DFT results

According to LC-ωPBE, ordered HgS₀.₃₇₅Se₀.₁₂₅Te₀.₅ in P3m1 has a calculated energy gap of 3.90 eV.
According to LC-ωPBE, Cd₃HgZn₂Se₆ in P3m1 has a calculated energy gap of 5.75 eV.
According to r2SCAN, Mg2SnSiAs4 in I-4 has a calculated energy gap of 1.55 eV.
According to SCAN, CaMgSi in P4/nmm has a calculated energy gap of 0.20 eV. Measurements on CaMgSi (Pnma) find a band gap of 0.26 eV (photoemission).
At the r2SCAN level, the (112̄0) surface of ordered Li₃As₀.₅Sb₀.₅ in P6̄m2 (9.0 Å thick layer) shows a calculated energy gap of 1.13 eV.
According to HSE06, TiSn₂Se₆ in C2/m has a calculated energy gap of 0.57 eV.
According to r2SCAN-L, Fe₂Pd₆Au in Fmmm (spins antiparallel between neighbouring (010) planes) has a calculated energy gap of 0.00 eV.
At the r2SCAN level, Ca₃Zn₉Al₂ in Immm shows a calculated energy gap of 0.00 eV.
At the HSE06 level, Be₂GeSiBN₅ in C2 shows a calculated energy gap of 4.59 eV.
According to HSE06, BaCuSn in P6₃/mmc has a calculated energy gap of 0.00 eV.
According to r2SCAN, CdZn₅S₆ in R3 has a calculated energy gap of 2.49 eV.
According to HSE06, the (100) surface of β-ZrSi in Cmcm (7.5 Å thick layer) has a calculated energy gap of 0.00 eV. Measurements on bulk ZrSi (B27, Pnma) find a band gap of 0 eV (metallic, no gap).
At the r2SCAN+rVV10 level, KNaAsSe₃ in Cmcm shows a calculated energy gap of 0.00 eV.
At the revPBE0 level, LiIBr₂ in P6₃/mmc (ε_[11̄00] = -1%, uniaxial) shows a calculated energy gap of 2.50 eV.
At the HSE06 level, ordered Ga₁.₇₅Al₀.₂₅O₃ in P1̄ shows a calculated energy gap of 4.38 eV.
According to r2SCAN, Zr₆OS in R3̄ has a calculated energy gap of 0.00 eV.